DFT results

DFT (r2SCAN) run on Mg3AgZn2 (Cmmm, orthorhombic) finished: plasma frequency = 7.68 eV, rms Fermi velocity = 12.0 ×10⁵ m/s, resistivity times mean free path = 10.5 ×10⁻¹⁶ Ω m², lowest plasma frequency = 7.63 eV, highest plasma frequency = 7.77 eV, resistivity times mean free path along best axis = 10.3 ×10⁻¹⁶ Ω m²
DFT (r2SCAN) run on CaNi2GeAs (I4mm) finished: reflectance (450 nm) = 45 %, reflectance (550 nm) = 37 %, reflectance (633 nm) = 41 %, reflectance (650 nm) = 40 %
DFT (r2SCAN) run on VMoB3 (Cmcm, orthorhombic) finished: unscreened plasma energy of free electrons = 5.18 eV, least unscreened plasma energy over polarisations = 3.65 eV, plasmonic quality −ε1/ε2 at 633 nm = 0.15, sunlight absorbed by an opaque piece = 34 %, daylight through a 10 nm film = 19 %, width of hyperbolic range = 0.00 eV
DFT (r2SCAN) run on Li3CmS3 (R-3) finished: distance to the next valence band of its spin = 0.01 eV
r2SCAN+rVV10 shifted to the HSE06 gap run on Tl3BiS3 (P2_1/m, monoclinic) finished: theoretical onset above band gap = 0.23 eV, onset of direct absorption at 10 per μm = 2.23 eV, direct absorption at 589 nm = 6.5 per μm, efficiency of an ideal solar cell 0.5 μm thick by direct absorption = 26.1 %
r2SCAN+U run on NiRuF5 (C2/c, monoclinic) finished: mean electron effective mass = 7.30 electron masses
DFT (r2SCAN) run on alpha-TeO2(101) surface, outermost layer Te, subsurface O finished: filled surface states above valence top = 0.17 eV, empty surface states below conduction bottom = 0.17 eV, tensile surface stress averaged over directions = 0.7 N/m
DFT (r2SCAN) run on Sr3Ga3TaSi2O14 (P321) finished: mean phonon frequency (Sr) = 132 cm-1, mean phonon frequency (Ga) = 251 cm-1, mean phonon frequency (Ta) = 173 cm-1, mean phonon frequency (Si) = 588 cm-1, mean phonon frequency (O) = 472 cm-1
DFT (r2SCAN) run on ZrTiRu (P4/nmm) finished: unscreened plasma energy of free electrons = 4.03 eV, least unscreened plasma energy over polarisations = 2.71 eV, lowest plasmon = 10.15 eV, sunlight absorbed by an opaque piece = 41 %, daylight through a 10 nm film = 16 %, width of hyperbolic range = 0.00 eV
MACE-MPA-0 (machine-learned potential) run on Ag2CdGeS2Te2 (C2, monoclinic) finished: elastic Debye temperature = 165.2 K
hybrid DFT (HSE06) run on ordered AgGa0.5Al0.5O2 (P-3m1, trigonal) finished: theoretical least direct gap = 3.79 eV, theoretical band gap with spin-orbit coupling = 2.42 eV
DFT (PBEsol) run on MnFe2Al3 (Cmmm, orthorhombic) finished: longest distance from Mn to its first shell of neighbours = 2.919 Å
DFT (r2SCAN) run on Ag2InAsS4 (P1, triclinic) finished: electron Frohlich coupling = 0.960, electron polaron binding = 23 meV, electron polaron mass = 0.71 m_e, hole Frohlich coupling = 1.27, hole polaron binding = 31 meV, hole polaron mass = 1.1 m_e
DFT (r2SCAN) run on Nd4O4Se3 (Amm2, orthorhombic), absolute temperature 600 K finished: median speed (heat carriers along the worst direction) = 1.8 km/s, median lifetime (heat carriers along the worst direction) = 11 ps
hybrid DFT (HSE06) run on SrSe4Br6 (P-1) finished: theoretical band gap = 2.39 eV
DFT (r2SCAN) run on MgCuAl (Amm2) finished: absorption of a small sphere in water (400 to 700 nm) = 9.7 μm²/μm³, absorption of a small sphere in water (700 to 1350 nm) = 2.7 μm²/μm³
r2SCAN+rVV10 run on LiTl2BiBr6 (P2_1/c, monoclinic) finished: field gradient Vzz (Bi) = -2.46 ×10²¹ V/m², field gradient's asymmetry (Bi) = 0.26, quadrupole coupling size (Bi) = 25.1 MHz, highest NQR line (Bi) = 4.15 MHz
DFT (r2SCAN) run on Pd8Au2Se (Imm2, orthorhombic) finished: states at Fermi level with spin-orbit coupling = 0.48 per eV per atom
r2SCAN+rVV10 run on ZrSiO4(100)/InGaO3(0001) interface finished: work of separation = 1.08 J/m², shortest distance across = 2.10 Å, interface dipole = 1.40 eV
r2SCAN with spin–orbit coupling run on AgAlTeS (I212121) finished: undoped conductivity over relaxation time (a, 900 K) = 0.00061 ×10¹⁸ per Ω m s, undoped conductivity over relaxation time (b, 900 K) = 0.00060 ×10¹⁸ per Ω m s, undoped conductivity over relaxation time (c, 900 K) = 0.00069 ×10¹⁸ per Ω m s
r2SCAN+rVV10 run on RbPmMgBr6 (P-31c, trigonal) finished: electron mass (in the ab plane) = 2.0 m_e, electron mass (along c) = 6.1 m_e
DFT (r2SCAN) run on Ru3Pd (R-3m, rhombohedral) finished: formation energy = 0.01 eV per atom
DFT (LDA) run on Ga3AlP3Sb (R3m) finished: theoretical band gap = 0.00 eV
r2SCAN+rVV10 run on Pmn21 Cu2MgSiS4(010) on Pnma SrV2O6(100) finished: work of separation = 0.335 J/m², shortest distance across = 1.97 Å, interface dipole = -1.09 eV
DFT (r2SCAN) run on TiTa5C6 (C2/m, monoclinic) finished: bulk modulus = 327 GPa
DFT (LDA) run on Rb2AgIrF6 (Fm-3m) finished: theoretical band gap = 1.43 eV
DFT (LDA) run on SrPbTi2O6 (Pmm2, orthorhombic) (remark: doubtful) finished: hole mass (harmonic mean over directions) = 1.427 m_e
hybrid DFT (HSE06) run on HP-Bi2O3, -0.8% (0001) biaxial strain finished: volume = 16.1 Å³ per atom [expt.: unstrained Bi2O3 (P-421c): volume = 16.91 Å³/atom (diffraction)]
DFT (r2SCAN) run on Sr2PdHfO6 (P2_1/c, monoclinic), absolute temperature 300 K finished: median free path (heat carriers) = 20 nm, median speed (heat carriers) = 2.9 km/s, median lifetime (heat carriers) = 6.0 ps
DFT (LDA) run on ZrCuSn(11-20) surface (P-6m2, hexagonal), thickness t = 8.8 Å finished: density of states within about 0.2 eV of the Fermi level = 0.610 states/eV per atom
r2SCAN+U+rVV10 run on Ba2MnBr6 (P2_1/c, monoclinic) finished: distance to the next valence band of its spin = 0.15 eV
DFT (r2SCAN) run on TaPd3 (P6_3/mmc, hexagonal) finished: resistivity at 300 K = 24.6 μΩ cm